| Element | Electron affinity (kJ/mol) |
|---|---|
| strontium | 5.0 |
| chromium | 65 |
| palladium | 54 |
| zirconium | 42 |
| cesium | 46 |
| vanadium | 51 |